- rhombohedral Ti5Si (space group R32): HSE06 (remark: without LO-TO splitting) highest zone-center phonon frequency 396 cm-1
- tetragonal LuGa2Al2 (space group I4/mmm): PBEsol (remark: without LO-TO splitting) highest zone-center phonon frequency 314 cm-1
- SrPbCdO2Br2 (space group Cm): r2SCAN (remark: without LO-TO splitting) highest zone-center phonon frequency 512 cm-1
- monazite-type YPO4: r2SCAN (remark: without LO-TO splitting) highest zone-center phonon frequency 1109 cm-1; vs measured: YPO4 (I41/amd): highest zone-centre phonon = 1058 cm⁻¹ (Raman)
- orthorhombic Sr5Ga2N4 (space group Cmce): r2SCAN (remark: without LO-TO splitting) highest zone-center phonon frequency 531 cm-1
- tetragonal Sc2Ru4GaTl (space group P4/mmm): PET-MAD-S 1.6 (machine-learned potential) (remark: without LO-TO splitting) highest zone-center phonon frequency 270 cm-1
- tetragonal BaAuZn2Sn (space group I4mm): SevenNet-l3i5 (machine-learned potential) (remark: without LO-TO splitting) highest zone-center phonon frequency 126 cm-1
- Rb3Rh2Br9 (space group P63/mmc): r²SCAN+rVV10 (remark: without LO-TO splitting) highest zone-center phonon frequency 269 cm-1
- trigonal KHf2Cl6 (space group P-31m): LDA (remark: without LO-TO splitting) highest zone-center phonon frequency 306 cm-1
- monoclinic In3AlN4 (space group Pm): r2SCAN (remark: without LO-TO splitting) highest zone-center phonon frequency 675 cm-1
- trigonal YScAu2Ge2 (space group P3m1): PBEsol (remark: without LO-TO splitting) highest zone-center phonon frequency 234 cm-1
- hexagonal VCo7 (space group P-6m2): PBEsol (remark: doubtful; without LO-TO splitting) highest zone-center phonon frequency 296 cm-1
- monoclinic Ba2Ta2O7 (space group C2/m): r2SCAN (remark: without LO-TO splitting) highest zone-center phonon frequency 924 cm-1
- trigonal SrSn(SO4)2 (space group P-3): r2SCAN (remark: has imaginary modes; without LO-TO splitting) highest zone-center phonon frequency 1185 cm-1
- rhombohedral Be2Zn3SSe4 (space group R3m): SevenNet-0 (machine-learned potential) (remark: without LO-TO splitting) highest zone-center phonon frequency 516 cm-1
- tetragonal Ta2W2Cu (space group I4/mmm): HSE06 (remark: without LO-TO splitting) highest zone-center phonon frequency 199 cm-1
- ZrPt2S2Te4 (space group P3m1): rVV10 (remark: without LO-TO splitting) highest zone-center phonon frequency 277 cm-1
- tetragonal NbVO5 (space group P4/nmm): r2SCAN (remark: has imaginary modes; without LO-TO splitting) highest zone-center phonon frequency 992 cm-1
- RbCsMgBrCl3 (space group I4mm), +3% biaxial strain in the (001) plane, other dimensions held: HSE06 (remark: without LO-TO splitting) highest zone-center phonon frequency 283 cm-1
- tetragonal CaTi2Ir2 (space group I4/mmm): HSE06 (remark: without LO-TO splitting) highest zone-center phonon frequency 306 cm-1
- tetragonal Sr2IrH5 (space group I4mm), uniaxial strain ε = +2.4% along [001]: PBEsol+D3(BJ) (remark: without LO-TO splitting) highest zone-center phonon frequency 1957 cm-1
- cubic BaSrGe2O6 (space group Fm-3m): PBEsol (remark: without LO-TO splitting) highest zone-center phonon frequency 728 cm-1
- trigonal Sr2CdH6 (space group P-3m1): LDA (remark: without LO-TO splitting) highest zone-center phonon frequency 1301 cm-1
- ZnMg2 (space group I4/mcm): PBEsol (remark: without LO-TO splitting) highest zone-center phonon frequency 248 cm-1